DFT results

r2SCAN+rVV10 shifted to the HSE06 gap predicts that Al2S3 [Cmc21] has a refractive index at 589 nm (along a) of 2.37, a refractive index at 589 nm (along b) of 2.31 and a refractive index at 589 nm (along c) of 2.43.

r2SCAN shifted to the HSE06 gap gives AlF5Tl2 [Cmcm] a refractive index at 589 nm (along a) of 1.68, a refractive index at 589 nm (along b) of 1.68 and a refractive index at 589 nm (along c) of 1.73.

r2SCAN shifted to the HSE06 gap gives AmGdO8V2 [I-4m2] a refractive index at 589 nm (across c) of 2.02 and a refractive index at 589 nm (along c) of 2.18.

r2SCAN shifted to the HSE06 gap gives N8Pa3Rb3U [R-3m] a refractive index at 589 nm (across c) of 2.58 and a refractive index at 589 nm (along c) of 2.09.

r2SCAN shifted to the HSE06 gap with spin–orbit coupling gives Ba4BiOSb [Cmcm] a refractive index at 589 nm (along a) of 3.29, a refractive index at 589 nm (along b) of 3.64 and a refractive index at 589 nm (along c) of 3.35.

r2SCAN+U shifted to the HSE06 gap gives BaFe2O4 [Cmc21] a refractive index at 589 nm (along a) of 2.01, a refractive index at 589 nm (along b) of 2.02 and a refractive index at 589 nm (along c) of 2.00.

r2SCAN shifted to the HSE06 gap gives IO8ScTl2 [Cmmm] a refractive index at 589 nm (along a) of 2.37, a refractive index at 589 nm (along b) of 2.17 and a refractive index at 589 nm (along c) of 2.30.

r2SCAN shifted to the HSE06 gap gives GaLaO2S [P4mm] a refractive index at 589 nm (across c) of 2.21 and a refractive index at 589 nm (along c) of 2.28.

r2SCAN+rVV10 shifted to the HSE06 gap gives CrGeNaS3 [P21/m] a refractive index at 589 nm (at 27° from a) of 2.75, a refractive index at 589 nm (at 13° from c) of 3.49 and a refractive index at 589 nm (along b) of 3.53.

r2SCAN shifted to the HSE06 gap predicts that MnS4V2 [C2/m] has a refractive index at 589 nm (at 53° from c) of 3.34, a refractive index at 589 nm (along b) of 3.63 and a refractive index at 589 nm (at 28° from a) of 3.85.

r2SCAN shifted to the HSE06 gap predicts that H3NNaO3V [P63] has a refractive index at 589 nm (across c) of 1.89 and a refractive index at 589 nm (along c) of 1.61.

r2SCAN+rVV10 shifted to the HSE06 gap predicts that AuCl2HK4 [P2/m] has a refractive index at 589 nm (perpendicular to the bc plane) of 1.76, a refractive index at 589 nm (along c) of 1.80 and a refractive index at 589 nm (along b) of 1.82.

r2SCAN+rVV10 shifted to the HSE06 gap predicts that C12H8CuN10 [P21/c] has a refractive index at 589 nm (at 20° from a) of 1.70, a refractive index at 589 nm (along b) of 1.72 and a refractive index at 589 nm (at 11° from c) of 1.82.

r2SCAN+rVV10 shifted to the HSE06 gap predicts that Br4CuKNa2 [Cmcm] has a refractive index at 589 nm (along a) of 1.78, a refractive index at 589 nm (along b) of 1.76 and a refractive index at 589 nm (along c) of 1.75.

r2SCAN+rVV10 shifted to the HSE06 gap predicts that C13H22O [P-1] has a refractive index at 589 nm (at 39° from c) of 1.55, a refractive index at 589 nm (at 41° from b) of 1.64 and a refractive index at 589 nm (at 12° from a) of 1.64.

Experimentally, GeO4Th (I41/amd) has a refractive index of 1.954 (at 589 nm, along c, polarizing microscope). r2SCAN shifted to the HSE06 gap gives zircon GeO4Th a refractive index at 589 nm (across c) of 1.87 and a refractive index at 589 nm (along c) of 1.93.